Experimentally, SrClF (P4/nmm) has a C11 of 93.8 GPa (ultrasonic and Brillouin scattering) and a C12 of 29.6 GPa (ultrasonic and Brillouin scattering). r²SCAN+rVV10 gives PbFCl-type strontium fluorochloride a G (polycrystalline average) of 29.5 GPa, an effective isotropic Young modulus Y of 75.6 GPa, a Poisson's ratio (polycrystalline average) of 0.282, an elastic stiffness c11 of 99.0 GPa, an elastic stiffness c12 of 30.9 GPa and an elastic stiffness c13 of 44.4 GPa.
r²SCAN+U predicts that Fe3(BO3)2 in Pnnm (at 600 K) has a 100 × F$_{cubic}$/F$_{harmonic}$ at classical thermal displacements of 21, a percentage contribution of four-phonon processes to the scattering of heat-carrying phonons of 11 and a coherences' conductivity κ$_C$ as a percentage of total lattice thermal conductivity of 26.
DD-RSH-CAM gives H$_{\mathrm{i}}$ in BaBi$_2$O$_4$ in C2/m an E(+1/−1) - E$_{VBM}$ of 4.08 eV and an E$_{CBM}$ - E(+1/−1) of 0.46 eV.
r²SCAN predicts that CuGa$_2$Sc$_3$ in P4/mmm has a mean atoms-in-molecules (AIM) charge on Sc of 1.43 e, a mean atoms-in-molecules (AIM) charge on Cu of -1.46 e and a mean atoms-in-molecules (AIM) charge on Ga of -1.42 e.
r²SCAN predicts that AgCd2InS4 in I-42m has an explicit (electron-phonon) part of the temperature derivative of the energy gap at room temperature of -0.23 meV/K, a zero-point vibrational correction to the bandgap without lattice expansion of -74 meV and an electron-phonon renormalization of the band gap at room temperature (fixed lattice) of -114 meV.
r²SCAN+U+rVV10 gives NaAg2CuCl5 in Cmc21 a density of electronic states at ε$_F$ of 0.28 per eV per atom.
vdW-DF2 gives Mg$_3$BN$_3$ (magnesium boron nitride) in P6$_3$/m (at 9 GPa) a computed E$_{gap}$ of 2.66 eV.
r²SCAN predicts that Nd$_2$O$_2$Te (neodymium oxytelluride) in I4/mmm (at 600 K) has a median phonon group velocity (heat-carrying modes, κ$_{max}$ direction) of 1.9 km/s and a median relaxation time of heat-carrying phonons along the highest-κ direction of 2.6 ps.
HSE predicts that fluorine diffusing interstitially in ordered crystalline IGZO (1- charge state) has an energy barrier for migration along [0 1 0] of 1.01 eV.
r²SCAN+rVV10 gives BaClSe in Immm a mean atoms-in-molecules (AIM) charge on Ba of 1.53 e, a mean atoms-in-molecules (AIM) charge on Se of -0.72 e and a mean atoms-in-molecules (AIM) charge on Cl of -0.81 e.
r²SCAN gives Au$_3$BiGa$_4$Sr$_2$ in P$\bar{4}$m2 a formation energy per atom of -0.56 eV/atom.
r²SCAN+rVV10 predicts that As$_3$GaK$_6$ in P2$_1$/m has an E$_{hull}$ of 0.0 meV per atom, an E$_{coh}$ of 2.36 eV/atom and a crystallographic density D$_x$ of 2.89 g/cm3.
r²SCAN gives CuLiTe in F$\bar{4}$3m an elastic shear modulus of 34 GPa and a Young's modulus of elasticity of 86 GPa.
r²SCAN gives Ag$_9$Ba$_3$Ga$_2$ in Immm a volume of 24.1 Å^3/atom.
r²SCAN with HSE06 band edges gives Co$_{\mathrm{Sn}}$ in BaO$_3$Sn$_2$ in C2/c (in the growth that favours it most) (remark: further charges may be stable) a defect formation energy of the +2 charge state for E$_F$ at the valence band edge of 1.91 eV, a defect formation energy of the 0 charge state for E$_F$ at the valence band edge of 1.25 eV and a defect formation energy of the -1 charge state for E$_F$ at the valence band edge of 2.69 eV.
r²SCAN predicts that O$_6$PbSn$_3$ in R3 has a one-third of the trace of the high-frequency dielectric tensor of 4.655 and a directionally averaged long-wavelength refractive index of 2.158.
LDA predicts that BCK in P$\bar{6}$m2 has a formation energy per atom of 0.13 eV/atom.
GLLB-SC predicts that Ba4AsSe2F in P2/m has a hole eff. mass (directional harmonic avg.) of 0.547 m0.
r²SCAN gives KNb$_2$O$_6$Sr in P4/mmm an energy above the lowest-energy combination of other phases of -11 meV per atom and a total density of states (TDOS) at E$_F$ of 0.19 per eV per atom.
PBEsol-1/2 gives AuBiNa$_2$ in Cmcm a difference between the minimum direct gap and the fundamental gap in PBEsol-1/2 of 0.06 eV.
Experiment gives CaP2O6 (tetragonal) a refractive index of 1.588. r²SCAN shifted to the HSE06 gap predicts that CaP$_2$O$_6$ (calcium metaphosphate) in C2/c has a long-wavelength index of refraction of 1.57, a high-frequency relative permittivity of 2.46, a refractive index n (λ = 589 nm) of 1.58, a long-wavelength birefringence of 0.039, an optical anisotropy Δn (589 nm) of 0.040 and a V$_d$ of 81.
HSEsol gives a (10$\bar{1}$0)-oriented film of As$_2$Li$_3$Y (about 11 Å thick (on the ordered crystal's own axes), with In for the outermost Li) a computed E$_{gap}$ of 0.00 eV.
Experiment gives MgAl2O4 (Fd-3m) an electronic permittivity of 2.95 (square of refractive index, labelled sodium D line). Experiment gives MgAl2O4 (spinel, Fd-3m) a refractive index of 1.727 (at 589 nm, depends strongly on impurities). r²SCAN shifted to the HSE06 gap predicts that MgAl$_2$O$_4$ (magnesium aluminate) in P3m1 has a long-wavelength index of refraction of 1.67, a high-frequency relative permittivity of 2.79, a refractive index n (λ = 589 nm) of 1.68, a long-wavelength birefringence of 0.000, an optical anisotropy Δn (589 nm) of 0.000 and a V$_d$ of 78.
r²SCAN+U predicts that CoO$_4$Sr$_2$ in Pmmn has a computed VBM-to-CBM gap of the insulating spin channel of 1.11 eV.
r²SCAN+rVV10 with HSE06 band edges gives the interface between Re(0001) and WO$_3$(001) (monoclinic tungsten trioxide type) (remark: the interface didn't stay intact) an n-type SBH of 0.11 eV.
r²SCAN gives C$_4$NbScTa$_2$ in P2/m an interband ε$_2$ at 3 eV of 13 and an interband ε$_2$ at 5 eV of 13.
r²SCAN gives BaF$_2$O$_5$TeW in P2$_1$/c (remark: without LO-TO splitting) a highest optical phonon frequency at Γ of 933 cm^-1.
DD-RSH-CAM gives Na$_{\mathrm{Dy}}$ in Dy$_2$O$_3$ (dysprosium oxide) in Ia$\bar{3}$ (site 8a at 0 0 0) (remark: further charges may be stable) an emission FWHM at room temperature for electron capture in charge state -1 of 0.72 eV.
r²SCAN+rVV10 predicts that Ta$_3$B$_2$(110)/SiO$_2$(101) [P4$_1$2$_1$2] has a minimum distance across the interface d$_{min}$ of 2.15 Å and an interface dipole Δ of -1.38 eV.
r²SCAN with HSE06 band edges gives largely disordered NbNi on amorphous ZrO2 with 4.5 O/nm² between them (remark: a learned potential made the glass; doubtful) a p-type SBH of 3.935 eV.
rVV10 predicts that C4H12I4N2 in P-1 (at 9 GPa) has a hole eff. mass (directional harmonic avg.) of 1.224 m0.
r²SCAN predicts that YNiAs2 in P4/nmm has a ρλ along the worst axis of 29.7 ×10⁻¹⁶ Ω m².